formula	symmetry	case	theory	atomic volume [Å³/atom]	lab value
Bi2O2Se	I4/mmm	(001) in-plane biaxial strain of -1.6%	DFT-PBEsol	17.9	unstrained Bi2O2Se (I4/mmm): volume 18.49 Å³/atom (diffraction)
B2Nb2Os	P4/mbm	-	DFT-PBE	12.1	-
ClCoF3K	P4bm	-	r²SCAN+rVV10	14.8	-
AlFe2Si2Y3	Cmcm	-	DFT-r2SCAN	19.8	-
CuH3Ti2	I4/mmm	-	DFT-r2SCAN	8.9	-
CsNa2Ag3P2	R-3m	-	optB86b-vdW	24.3	-
alpha-Sn	Fd-3m	(001) in-plane biaxial strain of +1.5%	DFT-r2SCAN	36.0	unstrained Sn (Fd-3m): volume 34.19 Å³/atom (diffraction)
calcite CCaO3	R-3c	-	DFT-PBEsol	12.2	volume 12.29 Å³/atom (298 K, diffraction)
CuO2Tl	Cmcm	-	vdW-DF-cx	18.2	-
TiGa3	P4/mmm	-	DFT-r2SCAN	16.7	TiGa3 (I4/mmm): volume 15.75 Å³/atom (diffraction)
fcc Ir	Fm-3m	-	GFN1-xTB (tight binding)	15.2	volume 14.15 Å³/atom (diffraction)
Rh2TaSn	I4/mmm	-	DFT-r2SCAN	16.1	-
Bi2Pb3Te6	R-3m	-	r²SCAN+rVV10	34.5	-
N2Sr2Zn	I4/mmm	at 10 gigapascals	DFT-PBEsol	16.7	N2Sr2Zn (I4/mmm) at ambient pressure: volume 19.24 Å³/atom (diffraction)
zinc blende AlAs	F-43m	-	AM05	23.0	volume 22.67 Å³/atom (diffraction)
AsAuBa	P-6m2	-	DFT (LDA)	26.1	-